Calculated properties

At the PBEsol+DMFT level, trigonal Al3Co4Nb2 (space group P-3m1) shows an electronic specific heat coefficient of 56.196 mJ/(mol K²).
According to PBEsol+DMFT, tetragonal FeMn2V3 (space group P4/mmm) has an electronic specific heat coefficient of 28.866 mJ/(mol K²).
At the PBEsol+DMFT level, rhombohedral Cu2NiCo (space group R-3m) shows an electronic specific heat coefficient of 47.52 mJ/(mol K²).
In the lab, MoSr2O4 (I4/mmm) shows a Sommerfeld coefficient of 11.97 mJ/(mol K²) (below 10 K, by heat-pulse calorimetry, on a polycrystal). At the PBEsol+DMFT level, layered perovskite MoSr2O4 shows an electronic specific heat coefficient of 12.250 mJ/(mol K²).
According to PBEsol+DMFT, cubic Ga3MnSr (space group Pm-3m) has an electronic specific heat coefficient of 3.265 mJ/(mol K²).
According to PBEsol+DMFT, trigonal Pt2V2Se5Te3 (space group P3m1) has an electronic specific heat coefficient of 86.44 mJ/(mol K²).
According to PBEsol+DMFT, WIrTiAl (space group F-43m) has an electronic specific heat coefficient of 16.228 mJ/(mol K²).
According to PBEsol+DMFT, Co2AlSi2 (space group P-3m1) has an electronic specific heat coefficient of 3.890 mJ/(mol K²).
At the PBEsol+DMFT level, Ru8Si (space group I4/mmm) shows an electronic specific heat coefficient of 24.354 mJ/(mol K²).
According to PBEsol+DMFT, monoclinic TiSnTe4 (space group P2/m) has an electronic specific heat coefficient of 5.622 mJ/(mol K²).
At the PBEsol+DMFT level, CsMoSeO6 (space group P312) shows an electronic specific heat coefficient of 4.860 mJ/(mol K²).
At the PBEsol+DMFT level, monoclinic VTi2C2N (space group C2/m) shows an electronic specific heat coefficient of 6.720 mJ/(mol K²).
At the PBEsol+DMFT level, tetragonal GaNi8 (space group I4/mmm) shows an electronic specific heat coefficient of 87.138 mJ/(mol K²).
According to PBEsol+DMFT, Co4Pd3Ni3 (space group P3m1) has an electronic specific heat coefficient of 238.7 mJ/(mol K²).
At the PBEsol+DMFT level, rhombohedral V2O3 (+1% biaxial strain in the (11-20) plane) shows an electronic specific heat coefficient of 50.30 mJ/(mol K²).
At the PBEsol+DMFT level, monoclinic Al3Ru (space group C2/c) shows an electronic specific heat coefficient of 9.044 mJ/(mol K²).
According to PBEsol+DMFT, NdRh2B2C (space group I4/mmm) has an electronic specific heat coefficient of 4.272 mJ/(mol K²).
At the PBEsol+DMFT level, V2CN (space group P3m1) (on the lattice of Ta2CN) shows an electronic specific heat coefficient of 32.576 mJ/(mol K²).
According to PBEsol+DMFT, orthorhombic FeScC2 (space group Amm2) has an electronic specific heat coefficient of 13.548 mJ/(mol K²).
At the PBEsol+DMFT level, orthorhombic NiCo (space group Pmma) shows an electronic specific heat coefficient of 47.16 mJ/(mol K²).
According to PBEsol+DMFT, tetragonal PtPdSi (space group P4/nmm) has an electronic specific heat coefficient of 1.953 mJ/(mol K²).
According to PBEsol+DMFT, hexagonal Pt2Mo3 (space group P63/mmc) has an electronic specific heat coefficient of 20.780 mJ/(mol K²).
At the PBEsol+DMFT level, orthorhombic CoYSm (space group Immm) (-1% biaxial strain in the (100) plane) shows an electronic specific heat coefficient of 10.311 mJ/(mol K²).
At the PBEsol+DMFT level, trigonal Mo2VHfN4 (space group P3m1) shows an electronic specific heat coefficient of 15.664 mJ/(mol K²).
At the PBEsol+DMFT level, trigonal VZrS3Se (space group P3m1) (on the lattice of ZrSnS3Se) shows an electronic specific heat coefficient of 88.74 mJ/(mol K²).
According to PBEsol+DMFT, HfTiCN (space group Pmma) has an electronic specific heat coefficient of 4.256 mJ/(mol K²).
Experiment gives Pd (Fm-3m) a Sommerfeld coefficient of 9.57 mJ/(mol K²) (calorimetric, 99.999% pure, fit below 5 K). At the PBEsol+DMFT level, hcp Pd (space group P63/mmc) shows an electronic specific heat coefficient of 7.585 mJ/(mol K²).
At the PBEsol+DMFT level, hexagonal Co6BSn2 (space group P-62m) (on the lattice of Co6BGe2) shows an electronic specific heat coefficient of 66.213 mJ/(mol K²).
At the PBEsol+DMFT level, orthorhombic Bi3Co4La2As (space group Amm2) shows an electronic specific heat coefficient of 67.14 mJ/(mol K²).
At the PBEsol+DMFT level, orthorhombic NbMoS2Se2 (space group Amm2) shows an electronic specific heat coefficient of 7.728 mJ/(mol K²).
According to PBEsol+DMFT, Ti3PO2 (space group P-3m1) has an electronic specific heat coefficient of 15.618 mJ/(mol K²).
At the PBEsol+DMFT level, orthorhombic MoW2 (space group Fmmm) shows an electronic specific heat coefficient of 3.690 mJ/(mol K²).